First-principles data

Zr3MnRh2 (Cmmm); r²SCAN; ω$_{p}$: 4.07 eV; square root of the mean-square Fermi velocity: 3.57 ×10⁵ m/s; λ × ρ$_{0}$: 11.9 ×10⁻¹⁶ Ω m²; lowest plasma frequency ω$_{p}$: 3.97 eV; largest intraband plasma frequency: 4.17 eV; ρ × λ (best axis): 11.3 ×10⁻¹⁶ Ω m²
Nd$_{2}$NiO$_{4}$ (neodymium nickel oxide) (P4$_{2}$/ncm, #138); r²SCAN+U; u$_{rms}$ of Nd along c at 298 K: 0.060 angstrom; r.m.s. amplitude of thermal vibration of Nd transverse to the c-axis at T = 298 K: 0.077 angstrom; u$_{rms}$ of Ni along c at 298 K: 0.089 angstrom; r.m.s. amplitude of thermal vibration of Ni transverse to the c-axis at T = 298 K: 0.057 angstrom; u$_{rms}$ of O along c at 298 K: 0.088 angstrom; r.m.s. amplitude of thermal vibration of O transverse to the c-axis at T = 298 K: 0.091 angstrom
TiCu$_{6}$Al$_{6}$ intermetallic (Immm, #71); r²SCAN; avg. Bader vol. (Ti): 12.5 Å3; avg. Bader vol. (Cu): 16.7 Å3; avg. Bader vol. (Al): 10.5 Å3
Cs$_{2}$SeCl$_{6}$ (Fm$\bar{3}$m, #225), neutral interstitial Cs, 36-atom cell; DD-r²SCANH (remark: doubtful); theoretical maximum gap around the Fermi energy: 3.091 eV
La$_{2}$NiMnO$_{6}$ (lanthanum nickel manganese oxide) (R$\bar{3}$, #148); r²SCAN+U; total magnetic moment per atom: 0.17 μ_B/atom; vs measured: La2NiMnO6 (P21/c): saturation moment per atom = 0.424 μB (polycrystal, magnetisation at 5 K and 5 T)
La$_{2}$Ag$_{3}$Al$_{4}$Sn intermetallic (P$\bar{4}$m2, #115); r²SCAN; nearest-neighbour Ag–Al distance: 2.51 angstrom; nearest-neighbour Al–Sn distance: 2.76 angstrom; nearest-neighbour La–Al distance: 3.38 angstrom
BaCu$_{3}$Sb$_{2}$ (barium copper antimonide) (C2/m, #12); r²SCAN; C$_{abs}$/V of a small sphere in water (400–700 nm): 14 μm²/μm³; C$_{abs}$/V of a small sphere in water (700–1350 nm): 7.2 μm²/μm³
VTi$_{3}$CN$_{3}$ (Pmm2, #25); r²SCAN; theoretical band gap: 0.00 eV